We ran DFT-HSE06 on NaTa3O8 (space group I-4, No. 82) and found that its calculated minimum direct band gap is 4.50 eV. When ScOBr (space group Pmmn, No. 59) is calculated with DFT-r2SCAN, the static dielectric constant is 8.6. We ran r²SCAN+U on Mn4Ta2O9 (space group P-3c1) and found that its calculated minimum direct band gap is 3.14 eV. When Mn4Ta2O9 (P-3c1) is measured, the band gap is 3.5 eV (powder, UV-vis diffuse reflectance). When Y3Bi5O12 (space group I-43m, No. 217) is calculated with DFT-r2SCAN, the E_f is -2.28 eV/atom. We ran DFT-PBEsol on niccolite (NiAs) (pressure: 10 GPa) and found that its relative change in volume ΔV/V0 is -5.561 %. We ran DFT-r2SCAN on antifluorite Rb2S (space group Fm-3m, No. 225) and found that its magnetic moment is 0.00 μB/atom. When a free-standing 2D crystal of HfTeS2 (space group P21/m, No. 11) (thickness of 2 layers) is calculated with PBE+D3(BJ), the cleaving energy is 0.54 J/m2. When NbSiC2 (space group P3m1, No. 156) is calculated with MACE-MPA-0 (machine-learned potential), the lowest optical phonon frequency at Γ (imaginary shown as negative) is 121.0 cm-1. We ran DFT-r2SCAN on Sc2Ir4PtAlB2 (space group P4/mbm, No. 127) and found that its magnetic moment is 0.00 μB/atom. We ran r²SCAN+D3(BJ) on a sheet of VSnS4 (space group C2/m) (1 layer) and found that its cleaving energy is 0.34 J/m2. When LaPt2B2C (space group I4/mmm, No. 139) is calculated with DFT-PBEsol, the density ρ is 11.78 g/cm³, the nearest-neighbor distance averaged over all atoms is 1.951 Å, the unit cell dimension a is 3.853 Å, the unit-cell parameter c is 10.69 Å and the ⟨d⟩ from the Pt site to its 4 NNs is 2.262 Å. Measurements on it find a = 3.868 Å. We ran DFT-PBEsol on CdAs2 (space group I4122, No. 98) (pressure: 1.5 GPa) and found that its lowest optical phonon frequency at Γ (imaginary shown as negative) is 48.00 cm-1, its lattice thermal conductivity (κxx + κyy + κzz)/3 at 300 K is 3.062 W/(m K), its κL perpendicular to c at 300 K is 2.175 W/(m K), its lattice thermal conductivity in the c direction at 300 K is 4.836 W/(m K) and its directionally averaged lattice thermal conductivity at 300 K without isotope scattering is 3.078 W/(m K).